Ag3UCl2F6 (C2/m) by r²SCAN+U => distance to the convex hull 38 meV atom⁻¹, calculated density 5.24 g/cc
Sr3LaP3 (P213) by r²SCAN+rVV10 and r²SCAN => maximum squared thickness-shear coupling factor 1.6 %, highest transverse thin-film piezoelectric coefficient e31,f 0.36 C m⁻², maximum piezoelectric energy-harvesting figure of merit (FOM) 0.62 GPa
NaGd2CuS4 (Cmcm) by r²SCAN shifted to the HSE06 gap => refractive index along the a axis at 589 nm 2.61, refractive index nb at 589 nm 2.55, refractive index along the c axis at 589 nm 2.70
LiNiNbO4 (P4322), (110) surface by r2SCAN (remark: may be polar) => surface energy 1.10 J/m2
Bi6TeO12 (R-3) by r²SCAN+rVV10 => frequency of the highest phonon mode 710 cm^-1, average phonon wavenumber 277 cm^-1, Debye temperature θD from the average phonon frequency 532 K, largest phonon band gap 25 cm^-1, ZPE 51.6 meV atom⁻¹, specific heat at constant volume at 298 K 0.251 J g⁻¹ K⁻¹
Y3Ag8, (001) film, thickness ≈ 11 Å, indexed as {210} in the underlying cubic cell, Cu substituted for the outermost Ag by PBEsol => calculated Eg 0.00 eV
PrInO3 (Pnma), interstitial O, in the growth that favours it most by r²SCAN with HSE06 band edges => formation energy (EF = Eg/2) 2.70 eV
MgPbSeS (I41md), keeping the MgCdSeS lattice by r2SCAN => min. optical phonon freq. at Γ (imag. as negative) 44.35 cm^-1
CsP2AtO8 (C2/m) by r²SCAN shifted to the HSE06 gap + SOC => RI at 589 nm (vibration direction 33° from a) 1.90, refractive index nb at 589 nm 2.01, index of refraction at 589 nm for light polarized 27° from the c-axis 2.05
BaAg2 (P6/mmm) by r2SCAN => plasma energy ħω_p 4.1 eV, square root of the mean-square Fermi velocity 0.75 ×10⁶ m/s, logarithmic average phonon frequency ω_log 7.2 meV, Allen–Dynes root-mean-square phonon frequency ω2 8.6 meV, EPC constant λ × second moment of the phonon energy ⟨ω²⟩ 16 meV², phonon energy ħω where cumulative λ(ω) reaches λ/2 7.3 meV
SrCuIrO6 (C2) by r2SCAN => number of electrons in occupied 3d states per Cu atom 9.0, centre of gravity of the occupied Cu 3d states with respect to the top of the valence band -3.09 eV, number of electrons in occupied 5d states per Ir atom 5.8, centre of gravity of the occupied Ir 5d states with respect to the top of the valence band -5.73 eV, number of electrons in occupied 2p states per O atom 4.9, centre of gravity of the occupied O 2p states with respect to the top of the valence band -3.15 eV
NiCo2Se4 (Fd-3m) by HSE06 => calculated Eg 0.00 eV
Y6IrO12 (R-3) by r2SCAN => dNN(Ir–O) 1.95 Å, dNN(Y–O) 2.19 Å
NdTbGaAlO6 (P-1) by HSE06 (remark: 4f levels left out) => calculated direct band gap 6.85 eV
palmierite-type Sr3V2O8, (10-10) biaxial strain, ε = +1.5% by HSE06 => calculated smallest direct gap 5.442 eV; vs experimental value: unstrained Sr3V2O8 (R-3m): band gap 3.75 eV (powder, UV-vis diffuse reflectance)
YCo2Ge2 (I4/mmm) by r2SCAN => min. optical phonon freq. at Γ (imag. as negative) 143.2 cm^-1
TiVTc2 (Fm-3m), (221) surface by r2SCAN => surface energy 3.15 J/m2
DyBiSe3 (Pnma) by DD-RSH-CAM (remark: 4f levels left out) => calculated Eg 1.81 eV
Zn2TaN3 (Cmc21), holes by HSE06 + SOC => Seebeck coefficient at 600 K and a carrier concentration of 1e+18 cm⁻³ 706 μV K⁻¹, Seebeck coefficient at 600 K and a carrier concentration of 1e+19 cm⁻³ 508 μV K⁻¹, Seebeck coefficient at 600 K and a carrier concentration of 1e+20 cm⁻³ 312 μV K⁻¹, Seebeck coefficient at 600 K and a carrier concentration of 1e+21 cm⁻³ 132 μV K⁻¹
YZr4N4 (I4/m) by r2SCAN => electric field gradient Vzz at N 0.31 ×10²¹ V/m², EFG asymmetry (N) 0.52, N quadrupolar coupling constant CQ (absolute value) 0.155 MHz, highest nuclear quadrupole resonance frequency of nitrogen 0.137 MHz
TiCoAl (I4mm), uniaxially strained by -1% along [001] by LDA => mean atomic volume 12.8 Å^3/atom
HfBe5 (P6/mmm), holes by r²SCAN + SOC (remark: The undoped crystal's own electrons and holes change the coefficient by 10 μV/K or more up to 10²¹ per cm³ at 300 K, up to 10²¹ at 600 K and up to 10²¹ at 900 K, and the second set's often at heavier doping and lower temperature too. Those values hang on the overlap, and on giving electrons and holes the same relaxation time. HSE06 gives these bands no gap) => maximum power factor per unit relaxation time (PF/τ) at 300 K 3.2 ×10¹⁰ W/(m K² s), maximum power factor per unit relaxation time (PF/τ) at 600 K 8.9 ×10¹⁰ W/(m K² s), maximum power factor per unit relaxation time (PF/τ) at 900 K 13 ×10¹⁰ W/(m K² s)
Cs2NaLuAl2V8Si14O46 (P2) by r²SCAN+U+rVV10 => site magnetic moment (max.) 1.52 μ_B, spontaneous magnetization 0.00 T, E(lowest non-FM order) − E(FM) -31 meV per magnetic atom
Yb2Ag3RuSi4 (C222) by r²SCAN-L => electronic DOS in a window of about ±0.4 eV centered on the Fermi energy 0.464 states/eV per atom, mixing energy relative to YbRu2Si2 and YbAg2Si2 in the I4/mmm structure 50.31 meV atom⁻¹